DFT results

## K5AuP2 (space group P63/mmc)
HSE06 + spin-orbit coupling results
intrinsic Seebeck coefficient at 900 K with DOS scattering: -633 μV K⁻¹

## glassy Si63N19O8H10 (2.493 g/cm3)
r²SCAN with HSE06's shift results
remark: a learned potential made the glass; this method failed a lab check: refractive index
refractive index at a wavelength of 633 nm: 3.282

## Rb2Ba6Sb5HO (space group I4/mcm)
r²SCAN+rVV10 results
vibrational contribution to the free energy at 50 K: 22 meV/atom
vibrational contribution to the free energy at 100 K: 14 meV/atom
vibrational contribution to the free energy at 200 K: -17 meV/atom
vibrational contribution to the free energy at 298 K: -59 meV/atom
vibrational contribution to the free energy at 600 K: -231 meV/atom
vibrational contribution to the free energy at 1000 K: -519 meV/atom

## P-4m2 Si3Ge(112) [diamond structure (110)] on F-43m GaAs(110)
r²SCAN+rVV10 results
remark: not checked against measurements
valence band discontinuity ΔE_v (positive if higher in Si3Ge): 0.04 eV
conduction band discontinuity ΔE_c (positive if higher in Si3Ge): -0.43 eV

## monoclinic LaCuS2 (space group No. 14), F(S), 4e site (0.09, 0.73, 0.5)
r²SCAN with HSE06 band edges results
remark: further charges may be stable
ε(0/+) − E_v: 2.17 eV
donor ionization energy (0/+): 0.02 eV

## trigonal Rb3AgPu2O9 (space group No. 164)
r2SCAN meta-GGA results
magnetization M: 0.00 Bohr magnetons per atom

## monoclinic Cm(CN2)Cl (space group No. 11)
r2SCAN meta-GGA results
magnitude of the Cm spin magnetic moment with spin-orbit coupling: 6.36 μB

## antifluorite Na2Se (space group Fm-3m)
HSE06 hybrid DFT results
theoretical band gap E_g: 3.05 eV

## Sr2Co0.5Ca0.5WO6 (space group No. 2), random substitutional alloy
r²SCAN+U results
ρ: 6.35 g/cm^3
deviation from Vegard's law, (V − V_Vegard)/V_Vegard: 0.1 %

## hexagonal ZrPo (space group No. 194), uniaxial [1-100] strain of +1%
MS1 results
V/N: 25.5 Å³/atom
measured: unstrained ZrPo (P63/mmc): volume 24.30 Å³/atom (diffraction)

## orthorhombic BaSrAuGe2Si (space group No. 69)
r2SCAN meta-GGA results
L* value: 72
redness (a*): -1
colour coordinate b*: 0.00
C* value in CIELAB color space: 1

## cubic MnRhPtZn (space group No. 216)
HSE06 hybrid DFT results
magnetization M: 1.22 Bohr magnetons per atom